| Formula | Symmetry | System | Theory | Remark | Result | observed |
|---|---|---|---|---|---|---|
| nickel titanium trioxide (NiTiO₃) | R32 | R32-type order, 88% pairs of dissimilar atoms | r²SCAN | not the ground state | volume 10.0 Å³/atom | NiTiO3 (R-3): volume = 10.11 Å³/atom (diffraction) |
| Rb2 S7 Sb4 | P2₁/c | - | r2SCAN+rVV10 | - | elastic constant (C11) 34.0 GPa; elastic constant (C12) 11.2 GPa; elastic constant (C13) 13.4 GPa; elastic constant (C22) 58.7 GPa; elastic constant (C23) 15.0 GPa; elastic constant (C33) 31.2 GPa | - |
| Cr1 S3 Y1 | Pnma | - | r²SCAN | - | rms displacement along one axis at 298 K (Y) 0.090 Å; rms displacement along one axis at 298 K (Cr) 0.075 Å; rms displacement along one axis at 298 K (S) 0.086 Å | - |
| Cs3NpF6 | C2/m | - | r²SCAN | - | energy above hull 13 meV/atom; cohesive energy 4.56 eV/atom; density 4.91 g/cm³; formation energy with spin-orbit coupling -3.362 eV/atom | - |
| Eu1 Fe4 Sb12 | Im3̄ | - | r²SCAN | - | highest NQR line (Sb) 67.3 MHz | - |
| Mn1 S4 Zr1 | P2/m | - | r2SCAN+rVV10 | - | mean electron mass 1.10 m_e | - |
| α-Al2O3 | R-3c | Mg on Al's site next to a vacancy of O | HSE06 | - | transition level above valence band (+1/0) 3.91 eV; transition level below conduction band (+1/0) 4.19 eV; transition level above valence band (0/-1) 4.65 eV; transition level below conduction band (0/-1) 3.46 eV | - |
| As1 Ge1 Mo1 | C2/m | - | r²SCAN | - | energy of formation -0.16 eV/atom | - |
| N1 Ni1 Sc3 | Cmcm | - | r²SCAN | - | mean Bader basin volume (Sc) 12.1 Å³; mean Bader basin volume (Ni) 27.9 Å³; mean Bader basin volume (N) 14.8 Å³ | - |
| Cl6 Cu1 K1 Mn1 | P312 | - | SCAN+rVV10 | - | calculated band gap 0.00 eV | - |
| Mg4Pd2Ga5 | P2/m | - | r²SCAN | - | elastic constant (C11) 143 GPa; elastic constant (C12) 43.7 GPa; elastic constant (C13) 64.6 GPa; elastic constant (C22) 89.3 GPa; elastic constant (C23) 35.6 GPa; elastic constant (C33) 127 GPa | - |
| Bi2 Ge1 O5 | Cmc2₁ | fluorine at the oxygen position, 8b position, fractional coordinates 0.1, 0.17, 0.41 | HSE06 | - | transition level above valence band (+1/-1) 2.96 eV; transition level below conduction band (+1/-1) 0.83 eV | - |
| Li1 Mo1 O6 Sr3 | C2/c | - | r2SCAN+U | - | gap slope with pressure -15.8 meV/GPa; calculated gap slope with log volume 1.62 eV; calculated least direct gap slope with log volume 1.60 eV; log moment slope with log volume 0.16; hydrostatic bulk modulus 103 GPa | - |
| NiCu2Sn4 | C2/m | - | PBEsol | - | energy of formation -0.12 eV/atom | - |
| Al3 Mo1 | C2/m | - | r²SCAN | - | mean phonon frequency (Mo) 204 cm-1; mean phonon frequency (Al) 293 cm-1 | - |
| C₇H₄CoO₂S | C2/c | - | r2SCAN+rVV10 | - | electron mass (along c) 2.3 m_e; electron mass (along b) 4.8 m_e | - |